[SevenNet-0 (machine-learned potential)] ScPt2Ga4 in R-3m: lowest optical phonon at the zone centre (negative if imaginary) = 48.43 cm⁻¹
[r2SCAN] K3Sc3Se2STe3 in Cm, +1.6% uniaxial strain along [100]: lowest optical phonon at the zone centre (negative if imaginary) = 85.25 cm⁻¹, mean electronic relative permittivity = 6.545, long-wavelength refractive index (mean over directions) = 2.558
[PBEsol] SrSnSSe in P4/mmm, constrained to the SrPbSSe lattice: lowest optical phonon at the zone centre (negative if imaginary) = -114.6 cm⁻¹
[MACE-MPA-0 (machine-learned potential)] Heusler TiCo2Sn in Fm-3m: lowest optical phonon at the zone centre (negative if imaginary) = 165.6 cm⁻¹
[PBEsol] spinel Mg2GeO4, ε_biax = -2% in the (001) plane: lowest optical phonon at the zone centre (negative if imaginary) = 198.5 cm⁻¹, mean electronic relative permittivity = 3.418, long-wavelength refractive index (mean over directions) = 1.849, birefringence (extraordinary less ordinary index) = 0.021; vs lab value: unstrained Mg2GeO4 (Fd-3m): refractive index 1.769 (powder, at 589 nm, grain immersion in white light)
[MACE-MPA-0 (machine-learned potential)] Hg4Zn2S3Se3 in P3m1: lowest optical phonon at the zone centre (negative if imaginary) = 16.29 cm⁻¹
[PET-OMat-S (machine-learned potential)] copper scandium selenide CuScSe2 in P4/mmm: lowest optical phonon at the zone centre (negative if imaginary) = -73.77 cm⁻¹
[r2SCAN] lithium gallium sulfide LiGaS2 in I-42d: lowest optical phonon at the zone centre (negative if imaginary) = 120.7 cm⁻¹
[LDA] GeSeS in P2/m: lowest optical phonon at the zone centre (negative if imaginary) = 87.07 cm⁻¹
[PBEsol] Mo3IrAgAl3 in P3m1: lowest optical phonon at the zone centre (negative if imaginary) = 67.58 cm⁻¹, resistivity from phonons at 300 K (in the basal plane) = 180.7 μΩ cm, resistivity from phonons at 300 K (along c) = 41.09 μΩ cm, electron-phonon coupling constant λ = 0.583, electrons' mean free path at 300 K = 3.541 nm
[PBEsol] titanium aluminum carbide TiAlC in P4/nmm: lowest optical phonon at the zone centre (negative if imaginary) = 154.3 cm⁻¹
[PET-OMAD-S (machine-learned potential)] Sc6Sb2PS3 in C2/m: lowest optical phonon at the zone centre (negative if imaginary) = 79.20 cm⁻¹
[PBEsol] InGa2PSb2 in I-4m2: lowest optical phonon at the zone centre (negative if imaginary) = 38.40 cm⁻¹, mean lattice thermal conductivity at 300 K = 8.022 W/(m K), lattice thermal conductivity across the c axis at 300 K = 8.946 W/(m K), mean lattice thermal conductivity at 300 K with a single isotope of each element = 8.094 W/(m K)
[PET-OMAD-S (machine-learned potential)] KLi2Cu3P2 in R-3m: lowest optical phonon at the zone centre (negative if imaginary) = 67.11 cm⁻¹
[PBEsol] AgLaPtAu intermetallic in R3m: lowest optical phonon at the zone centre (negative if imaginary) = 53.65 cm⁻¹, resistivity from phonons at 300 K (in the basal plane) = 17.30 μΩ cm, resistivity from phonons at 300 K (along c) = 52.84 μΩ cm, electron-phonon coupling constant λ = 0.376, electrons' mean free path at 300 K = 7.881 nm
[HSE06] anti-NiAs-type NbN, ε_biax = -0.5% in the (11-20) plane: lowest optical phonon at the zone centre (negative if imaginary) = 184.3 cm⁻¹